Calculated properties

1. Ga₂PN (space group P4/mmm): LAK atomic volume 13.6 Å3/atom
2. Cs₂Be₂PAs (space group P-6m2): rSCAN atomic volume 25.4 Å3/atom
3. K₂CoCl₂F₂ (space group C2/m): r2SCAN+U atomic volume 20.6 Å3/atom
4. Ni₂SnSb (space group P-6m2): vdW-DF3-opt2 atomic volume 16.9 Å3/atom
5. Ag₂AuZn₃ (space group Fmmm): r2SCAN atomic volume 15.8 Å3/atom
6. YScSe₃ (space group Pnma): r2SCAN atomic volume 24.3 Å3/atom
7. ZrIr₂Co (space group P4/mmm), -1.2% biaxial strain parallel to (100): LDA atomic volume 13.9 Å3/atom
8. CsZnVP₆O₁₈ (space group P1): r2SCAN+U atomic volume 14.8 Å3/atom
9. SrLa₃ (space group P4/mmm): r2SCAN atomic volume 41.1 Å3/atom
10. L11 PtCu (space group R-3m): OFR2 atomic volume 13.5 Å3/atom
11. Hg₂I₄BrCl (space group P1): SCAN+rVV10 atomic volume 37.1 Å3/atom
12. C₁₄H₁₂F₄I₂N₂ (space group P2₁/c): PET-MAD-S 1.6+D3(BJ) (machine-learned potential) atomic volume 11.8 Å3/atom; vs experiment: volume 12.43 Å³/atom (123 K, diffraction)